DFT results

formula & space group & method & remark & result & measured \\
\hline
BaGdAgPo3 & Cmcm & r²SCAN+rVV10 & - & calculated least direct gap 1.21 eV; calculated band gap with spin-orbit coupling 0.28 eV & - \\
AgGeTe$_3$ & Cc & HSE06 & - & calculated least direct gap 1.37 eV; calculated band gap with spin-orbit coupling 0.95 eV; calculated least direct gap with spin-orbit coupling 1.17 eV & - \\
Ga$_2$As$_2$H$_2$ICl & P3m1 & HSE06+D3 & - & calculated least direct gap 1.43 eV; calculated band gap with spin-orbit coupling 1.09 eV; density 4.24 g/cm³; energy above competing phases 51 meV/atom & - \\
Ba$_2$CmWO$_6$ & C2/m & HSE06 & - & calculated least direct gap 0.80 eV & - \\
Sn$_2$Sr$_5$P$_6$ & Pbam & HSE06 & - & calculated least direct gap 1.05 eV; calculated band gap with spin-orbit coupling 1.02 eV; calculated least direct gap with spin-orbit coupling 1.05 eV & - \\
ErCdNpO6 & P42nm & HSE06 & 4f levels left out & calculated least direct gap 2.98 eV; calculated band gap with spin-orbit coupling 2.52 eV; calculated least direct gap with spin-orbit coupling 2.53 eV & - \\
Na3Cr3SnSe8 & R-3m & HSE06 & - & calculated least direct gap 0.80 eV & - \\
Cu$_2$O (red copper oxide) & P2$_1$/m & HSE06 & - & calculated least direct gap 0.65 eV; calculated band gap with spin-orbit coupling 0.35 eV; calculated least direct gap with spin-orbit coupling 0.64 eV & Cu2O (Pn-3m): band gap = 2.2 eV (direct); Cu2O (cuprite, cubic Pn-3m): optical gap = 2.0 eV (single crystal, 300 K, Cu K-edge RIXS) \\
H$_3$SBF$_4$ & P$\bar{1}$ & HSE06 & - & calculated least direct gap 9.01 eV; calculated band gap with spin-orbit coupling 8.93 eV & - \\
CePu2Br8 & Cm & HSE06 & - & calculated least direct gap 0.14 eV & - \\
LiAg2CuCl4 & Pmn21 & HSE06 & - & calculated least direct gap 2.79 eV; calculated band gap with spin-orbit coupling 2.74 eV & - \\
GaLi$_3$As$_2$ & Ibam & HSE06 & - & calculated least direct gap 0.98 eV; calculated band gap with spin-orbit coupling 0.52 eV & - \\